{"formula": "triclinic RbTiBr₃", "sg": "P-1", "xc": "r2SCAN+U+rVV10 and HSE06", "electronic permittivity": 3.26, "ionic permittivity": 4.32, "refractive index": 1.81, "birefringence": 0.140, "reflectance below the gap": 0.082, "electronic polarisability [Å³ per formula unit]": 15.8}
{"formula": "AgGa6Al3", "sg": "Cmc21", "xc": "DFT-r2SCAN", "field gradient Vzz (Ag) [×10²¹ V/m²]": -4.09, "field gradient's asymmetry (Ag)": 0.14}
{"formula": "orthorhombic Ba₄MgSi₂N₆", "sg": "Fddd", "xc": "DFT-r2SCAN", "electron density of states mass [m_e]": 1.6, "effective density of conduction states at 300 K [per cm³]": 4.9e+19, "distance to the next conduction band [eV]": 0.32, "hole mass [m_e]": 2.1, "hole density of states mass [m_e]": 5.7, "effective density of valence states at 300 K [per cm³]": 3.4e+20}
{"formula": "Ba4La2Ti3Nb2O18", "sg": "R-3m", "xc": "DFT-r2SCAN", "electrons per atom (filled shells, Ba 5p)": 5.9, "band centre from the valence band top (filled shells, Ba 5p) [eV]": -10.24, "electrons per atom (filled shells, La 5d)": 1.1, "band centre from the valence band top (filled shells, La 5d) [eV]": -2.67, "electrons per atom (filled shells, La 4f)": 0.2, "band centre from the valence band top (filled shells, La 4f) [eV]": -1.64}
{"formula": "Ca2Pt7CuP3", "sg": "I-4m2", "xc": "DFT-r2SCAN", "nearest neighbours (Pt–P) [Å]": 2.28, "nearest neighbours (Pt–Cu) [Å]": 2.77, "nearest neighbours (Pt–Pt) [Å]": 2.77, "nearest neighbours (Ca–P) [Å]": 3.04}
{"formula": "Si₀.₇₅Ge₀.₂₅/Si(001) heterojunction with Sn on an interfacial Ge or Si site", "case": "0.42×10¹⁴ atoms/cm²", "xc": "DFT-r2SCAN", "remark": "the alloy is an ordered stand-in", "segregation energy (from the interior of Si) [eV]": -0.02, "segregation energy (from the interior of Si0.75Ge0.25) [eV]": -0.01, "shift of the band offsets (Si0.75Ge0.25 less Si) [eV]": 0.00}
{"formula": "monoclinic YNbO₄", "sg": "P2/c", "xc": "DFT-PBEsol", "lowest optical phonon at the zone centre (negative if imaginary) [cm⁻¹]": 143.5, "mean electronic relative permittivity": 4.987, "mean lattice thermal conductivity at 300 K [W/(m K)]": 6.806, "mean lattice thermal conductivity at 300 K with a single isotope of each element [W/(m K)]": 6.808, "long-wavelength refractive index (mean over directions)": 2.233}
{"formula": "rhombohedral InS", "sg": "R3m", "xc": "DFT-r2SCAN", "largest longitudinal e [C/m²]": 3.83, "largest longitudinal d [pC/N]": 200, "largest shear d [pC/N]": 156, "size of hydrostatic d [pC/N]": 184, "largest longitudinal g [mV m/N]": 182, "largest thickness coupling k2 [%]": 67.8}
{"formula": "Y2Zr2O7", "sg": "P21", "xc": "DFT-HSE06", "theoretical least direct gap [eV]": 5.86, "theoretical band gap with spin-orbit coupling [eV]": 5.79}
{"formula": "amorphous La59Al31Hf10 oxide", "xc": "r2SCAN with HSE06's shift", "remark": "a learned potential made the glass", "theoretical Tauc gap [eV]": 5.436, "refractive index at 633 nm": 1.953}
{"formula": "orthorhombic Sb₄Se₃S₃", "sg": "Pmc2₁", "xc": "r2SCAN + SOC", "remark": "The undoped crystal's own electrons and holes change the coefficient by 10 μV/K or more up to 10¹⁸ per cm³ at 900 K, and the second set's often at heavier doping and lower temperature too. Those values hang on the gap, and on giving electrons and holes the same relaxation time. r2SCAN usually makes a gap too narrow. HSE06 gives these bands a gap of 1.40 eV", "undoped conductivity over relaxation time (600 K) [×10¹⁸ per Ω m s]": 0.00027, "undoped conductivity over relaxation time (900 K) [×10¹⁸ per Ω m s]": 0.016}
{"formula": "tetragonal AgCuPO₄", "sg": "I-4", "xc": "DFT-r2SCAN", "elastic constant (C11) [GPa]": 198, "elastic constant (C12) [GPa]": 90.8, "elastic constant (C13) [GPa]": 57.4, "elastic constant (C33) [GPa]": 52.5, "elastic constant (C44) [GPa]": 24.5, "elastic constant (C66) [GPa]": 39.0}
{"formula": "tetragonal Y₂HfPt₃Si₄", "sg": "P-4m2", "xc": "DFT-r2SCAN", "theoretical band gap [eV]": 0.00}
{"formula": "GaAlTe2", "sg": "P-6m2", "xc": "r2SCAN+rVV10", "highest phonon frequency [cm-1]": 438, "mean phonon frequency [cm-1]": 160, "Debye temperature of the mean phonon frequency [K]": 307, "widest phonon gap [cm-1]": 101, "zero point energy [meV/atom]": 29.7, "isochoric specific heat at 298 K [J/(g K)]": 0.265}
{"formula": "CaCu2Al2", "sg": "I4/mmm", "xc": "DFT-r2SCAN", "colour CIELAB (L*)": 90, "colour CIELAB (a*)": -4, "colour CIELAB (b*)": 16, "colour CIELAB (C*)": 16}
{"formula": "Ca3Mg3In2", "sg": "P-62m", "xc": "PET-OMAD-S (machine-learned potential)", "remark": "without LO-TO splitting", "highest zone-center phonon [cm-1]": 199}
{"formula": "hexagonal Ni₂AsSe₂", "sg": "P6₃/mmc", "xc": "r2SCAN+rVV10", "absorption of a small sphere in water (400 to 700 nm) [μm²/μm³]": 15, "absorption of a small sphere in water (700 to 1350 nm) [μm²/μm³]": 5.0}
{"formula": "cubic KMgF₃(110) grown on rhombohedral BiFeO₃(11-20)", "xc": "r2SCAN+rVV10", "work of separation [J/m²]": 1.85, "shortest distance across [Å]": 2.00, "interface dipole [eV]": -0.333}
{"formula": "MgHgSe2", "sg": "I-42d", "xc": "r2SCAN+rVV10", "theoretical band gap [eV]": 1.21}
{"formula": "rhombohedral BiFeO₃", "xc": "RPBE", "remark": "from a calculation that gave no moduli", "elastic constant C11 [GPa]": 162, "elastic constant C12 [GPa]": 84.2, "elastic constant C13 [GPa]": 21.2, "elastic constant C33 [GPa]": 103, "elastic constant C44 [GPa]": 14.4, "elastic constant C66 [GPa]": 39.0, "observed": "C11 215 GPa (by acoustic pump-probe spectroscopy, on a single crystal), C44 40 GPa (by acoustic pump-probe spectroscopy, on a single crystal)"}
{"formula": "monoclinic Tl₃IClF", "sg": "P2₁/m", "xc": "r2SCAN+rVV10", "theoretical band gap [eV]": 2.89}
{"formula": "monoclinic Fe₂RhAl₄", "sg": "P2/m", "xc": "DFT-r2SCAN", "bulk modulus [GPa]": 133}
{"formula": "orthorhombic Sn₂SeS", "sg": "Pmn2₁", "case": "p-type carriers", "xc": "r2SCAN + SOC", "remark": "The undoped crystal's own electrons and holes change the coefficient by 10 μV/K or more up to 10¹⁸ per cm³ at 900 K, and the second set's often at heavier doping and lower temperature too. Those values hang on the gap, and on giving electrons and holes the same relaxation time. r2SCAN usually makes a gap too narrow. HSE06 gives these bands a gap of 1.01 eV", "Seebeck coefficient at 900 K (doping 1e+18 per cm³) [μV/K]": 388, "Seebeck coefficient at 900 K (doping 1e+19 per cm³) [μV/K]": 422, "Seebeck coefficient at 900 K (doping 1e+20 per cm³) [μV/K]": 232, "Seebeck coefficient at 900 K (doping 1e+21 per cm³) [μV/K]": 88}
{"formula": "M-YTaO₄", "sg": "C2/c", "case": "Y on the Ta site (Y_Ta), growth conditions most conducive to defect formation", "xc": "r2SCAN with HSE06 band edges", "remark": "further charges may be stable", "formation energy with Fermi level at valence band top (charge 0) [eV]": 4.11, "formation energy with Fermi level at valence band top (charge -1) [eV]": 4.35, "formation energy with Fermi level at valence band top (charge -2) [eV]": 5.95}